Calculated properties

r2SCAN+rVV10 run on KTlCdCl6 (P312) finished: formation energy relative to the convex hull = 5 meV per atom, E_coh = 2.81 eV per atom, density ρ = 3.60 g/cm3, spin-orbit-corrected formation energy per atom = -1.411 eV per atom
DFT-HSE06 run on Hg3H2As2O8 (C2/c) finished: computed direct gap Eg^dir = 3.65 eV, computed fundamental gap including spin–orbit effects = 3.48 eV, computed lowest direct bandgap including spin-orbit interaction = 3.64 eV
r2SCAN+rVV10 with HSE06 band edges run on cubic InP(111)B grown on hexagonal CdSe(10-10) finished: VBM of the film relative to the substrate = 0.55 eV, CBM of the film relative to the substrate = 0.48 eV
r2SCAN+U+rVV10 run on CsNaMnBr4 (P21/m) finished: 5p orbital population per Cs atom (occupied states) = 6.0, occupied Cs 5p band center relative to the valence band maximum = -7.06 eV, 3d orbital population per Mn atom (occupied states) = 5.2, occupied Mn 3d band center relative to the valence band maximum = -2.92 eV, 4p orbital population per Br atom (occupied states) = 5.7, occupied Br 4p band center relative to the valence band maximum = -1.58 eV
r2SCAN with HSE06 band edges run on Y3Si5/Si(111) Schottky junction, with Ga segregated at the interface (remark: this method failed its lab check) finished: n-SBH = 0.71 eV, p-SBH = 0.41 eV
DFT-r2SCAN run on FePd8Al2 (C2/m) finished: relative change in magnetic moment per unit volumetric strain, (dM/M)/(dV/V) = 0.15, inverse volume compressibility = 171 GPa
r2SCAN and HSE06 run on SrCuF4 (Cmc21) finished: elastic tensor component C11 = 152 GPa, elastic tensor component C12 = 66.2 GPa, elastic tensor component C13 = 67.3 GPa, elastic tensor component C22 = 92.6 GPa, elastic tensor component C23 = 51.6 GPa, elastic tensor component C33 = 84.9 GPa
DFT-r2SCAN run on Y2Pd2Pt4B (I4/mmm) finished: abs. cross section per particle volume (small sphere in water, 400–700 nm) = 12 μm²/μm³, abs. cross section per particle volume (small sphere in water, 700–1350 nm) = 5.2 μm²/μm³
r2SCAN+rVV10 run on CuInTe2 (Pmn21), at a temperature of 300 K finished: median mean free path of heat carriers = 110 nm, median vg (heat carriers) = 1.7 km/s, median relaxation time τ of the heat carriers = 65 ps
DFT-HSE06 run on α-NaVO3 (C2/c) finished: computed band-gap energy = 5.0 eV [experiment: band gap 3.1 eV (powder, 295 K, diffuse reflectance)]
r2SCAN+rVV10 run on C18H24N4O8S2 (P-1) finished: shear modulus = 6.8 GPa, elastic modulus (E) = 17.9 GPa, Poisson ratio = 0.32, density ρ = 1.55 g/cm3, inverse volume compressibility = 14.4 GPa, elastic anisotropy index Aᵁ = 3.7
r2SCAN+U+rVV10 run on FeBAs2O6 (C2/c), at a temperature of 300 K finished: third- to second-order force ratio F3/F2 in percent at classical thermal displacements = 14, percentage contribution of four-phonon processes to the scattering of heat-carrying phonons = 10, percentage contribution of tunneling to thermal conductivity = 10
r2SCAN with HSE06 band edges run on RhIn/H-terminated diamond(001) Schottky junction (remark: this method failed its lab check) finished: n-SBH = 4.90 eV, p-SBH = 0.40 eV
DFT-PBEsol run on BeZnS2 (P-4m2), +1.5% uniaxial strain along [001] finished: computed Eg^dir = 3.098 eV
DFT-r2SCAN run on TmCu2In (Fm-3m) finished: energy below which phonons contribute half of the electrical resistivity at 77 K = 9.0 meV
DFT-r2SCAN run on V5W4 (P-3m1) finished: unit cell dimension a = 4.334 angstrom, c = 7.957 angstrom, density ρ = 12.70 g/cm3, average nearest-neighbour interatomic distance = 2.643 angstrom